Calculated properties

compound & symmetry & case & functional & remark & result & measured \\
\hline
high-temperature monoclinic chromic iodide & - & - & r2SCAN+SOC & - & orbital moment μL of Cr for spins parallel to [0.18 0 1] 0.058 μB; orbital moment μL of Cr for spins parallel to [1 0 0.14] 0.054 μB & - \\
AgMo3O6(PO4)2 & No. 11 & (10-1) surface plane, top layer Ag (out of AgMo), then 2 O, Mo, O, O, O, O, Mo (out of AgMo) and P & r2SCAN+U & - & E_surf 0.42 J/m² & - \\
MgZn2BeO4 & No. 121 & holes & HSE06+SOC & - & 900 K Seebeck coefficient when doped to 1e+18 carriers per cubic centimeter 829 μV K⁻¹; 900 K Seebeck coefficient when doped to 1e+19 carriers per cubic centimeter 631 μV K⁻¹; 900 K Seebeck coefficient when doped to 1e+20 carriers per cubic centimeter 434 μV K⁻¹; 900 K Seebeck coefficient when doped to 1e+21 carriers per cubic centimeter 246 μV K⁻¹ & - \\
SrTeF6 & No. 12 & - & HSE & - & computed lowest direct bandgap 5.03 eV; computed Eg^SOC 4.70 eV; computed minimum direct band gap with spin-orbit coupling 4.78 eV & - \\
LaMg2Pd9 & No. 123 & - & r²SCAN & - & unscreened free-electron (Drude) plasma energy 4.04 eV; lowest bare plasma energy over all polarisations 3.81 eV; lowest plasmon energy ħω_pl 8.78 eV; solar absorptivity of the opaque material 43 %; T_vis of a 10 nm film 24 %; hyperbolic bandwidth 0.00 eV & - \\
I41md NbP(101) on P6/mmm LaGa2(10-11) & - & - & r2SCAN+rVV10 & - & ideal work of separation (W_sep) 2.40 J/m²; shortest film–substrate distance 2.56 angstrom; interfacial contact potential 0.794 eV & - \\
C & Fd-3m & electrons & r2SCAN+SOC & - & 600 K Seebeck coefficient when doped to 1e+18 carriers per cubic centimeter -646 μV K⁻¹; 600 K Seebeck coefficient when doped to 1e+19 carriers per cubic centimeter -448 μV K⁻¹; 600 K Seebeck coefficient when doped to 1e+20 carriers per cubic centimeter -254 μV K⁻¹; 600 K Seebeck coefficient when doped to 1e+21 carriers per cubic centimeter -93 μV K⁻¹ & - \\
eta2-CuAl & No. 12 & isolated Sn solute atom & r²SCAN & it replaces Al; with a chemical potential of -0.26 eV for the replaced atom & enthalpy of solution from the pure element 0.72 eV & - \\
V4Mn2Ge3C3 & No. 15 & - & r²SCAN & - & magnetic moment per atom 0.00 Bohr magnetons per atom & - \\
ordered Mg0.5Zn0.5Se & No. 26 & - & LDA+U & - & computed max. energy gap near EF 1.871 eV; computed E_gap (HOMO-LUMO) 1.871 eV & - \\
nickel(IV) oxide & No. 186 & -0.75% biaxial strain parallel to (0001) & Hartree-Fock & - & computed smallest direct gap 11.84 eV & - \\
Sr6FeTi3O14 & No. 99 & - & r2SCAN+U & - & Fe magnetic moment 3.48 μB & - \\
interface of InGaAs (In fraction 0.5625) with Al0.875Ga0.125As0.375Sb0.625, strained to InAs (001) & - & - & HSE06+SOC & - & barrier height for electrons going from In0.5625Ga0.4375As to Al0.875Ga0.125As0.375Sb0.625 1.076 eV; barrier height for holes going from In0.5625Ga0.4375As to Al0.875Ga0.125As0.375Sb0.625 0.053 eV; computed band gap Eg of In0.5625Ga0.4375As 0.208 eV; computed band gap Eg of Al0.875Ga0.125As0.375Sb0.625 1.337 eV & - \\
Sn2O(SO4) & P-421c & Nd on Sn's site, site 8e at 0.01 0.16 0.13, in the growth that favours it most & r2SCAN with HSE06 band edges & - & E_form at the VBM (q = +1) -0.44 eV; E_form at the VBM (q = 0) 2.73 eV; E_form at the VBM (q = -1) 7.09 eV; E_form at the VBM (q = -2) 10.11 eV & - \\
YMn4B4 & P2/c & - & r²SCAN & - & DOS at EF 0.33 per eV per atom & - \\
TlSmP2Se6 & No. 4 & - & r2SCAN and r2SCAN+rVV10 & signs depend on the cell's orientation & electro-optical coefficient r32 -0.16 pm/V; electro-optical coefficient r52 0.16 pm/V & - \\
bismuth orthoborate & No. 33 & - & r²SCAN & - & ratio of bulk modulus to shear modulus 1.32; longitudinal speed of sound 3.23 km/s; transverse acoustic velocity 1.98 km/s; Debye sound velocity vD 2.19 km/s; Debye temperature 279 K; lower limit of lattice thermal conductivity 0.74 W/(m·K) & - \\
K2Bi(IO3)5 & No. 39 & - & r²SCAN & - & B0 32 GPa & - \\
CrB-type scandium monosilicide & No. 63 & - & revTPSS & - & volume 17.8 Å^3/atom & - \\
AgBi4F13 & No. 82 & - & r²SCAN & - & shortest Bi–F distance 2.22 angstrom; shortest Ag–F distance 2.41 angstrom & - \\
Ni2AgGa2 & No. 127 & - & r²SCAN & - & ε1 at 633 nm 4.2; optical dielectric constant (imaginary part, 633 nm) 24 & - \\
ScZr11N16 & C2/m & - & r²SCAN & - & ΔHf -1.74 eV atom⁻¹ & - \\
AgAl5Te8 & No. 5 & - & r2SCAN+rVV10 & - & density of states effective mass for electrons 0.27 m_e; conduction-band effective DOS at 300 K 3.5e+18 per cm³; gap to the next-higher conduction band 0.35 eV; effective mass (holes) 0.81 m_e; hole density-of-states effective mass 1.3 m_e; 300 K effective density of valence-band states NV 3.9e+19 per cm³ & - \\
SrGaAlSe4 & No. 125 & - & GGA-PBEsol & - & c13 17.38 GPa; c33 93.11 GPa; c44 19.96 GPa; ν_VRH 0.245; polycrystalline P-wave velocity 3.659 km/s; vt (polycrystal) 2.126 km/s & - \\
marcasite ruthenium diphosphide & - & - & rVV10 & - & unit-cell parameter a 5.181 angstrom; unit-cell parameter b 5.981 angstrom; lattice parameter c 2.943 angstrom & a = 5.117, b = 5.891, c = 2.871 Å (diffraction, on the paper's own axes) \\
Ca5LaIn6 & Cmmm & - & r²SCAN & - & 44 component of the elastic stiffness tensor in Voigt notation 38.5 GPa; 55 component of the elastic stiffness tensor in Voigt notation 39.6 GPa; 66 component of the elastic stiffness tensor in Voigt notation 8.6 GPa & - \\
Mo6C5 & No. 12 & - & HISS+SOC & - & electronic density of states near the Fermi level (within about 0.4 eV) 0.434 states/eV per atom & - \\
NiMn5(PO4)6 & No. 146 & - & r2SCAN+U & - & E_hull 61 meV per atom; theoretical density 3.56 g/cc & - \\
Sc2CoPd & P4/mmm & - & r²SCAN & - & imaginary part of the dielectric constant due to interband transitions at 0.5 eV 20; imaginary part of the dielectric constant due to interband transitions at 0.75 eV 14; imaginary part of the dielectric constant due to interband transitions at 1 eV 22; imaginary part of the dielectric constant due to interband transitions at 1.25 eV 23; imaginary part of the dielectric constant due to interband transitions at 1.5 eV 20; imaginary part of the dielectric constant due to interband transitions at 2 eV 16 & - \\
Hf8C5N3 & No. 166 & - & r²SCAN & - & percent change in lattice parameter a per 1% change in volume 0.33; percent expansion of the c axis for 1% volume expansion 0.33 & - \\
TiNbMoZn & No. 99 & - & r²SCAN & - & ΔHf -0.16 eV atom⁻¹ & - \\
Ba2CuZnO4 & No. 123 & - & r²SCAN & - & B0 74 GPa & - \\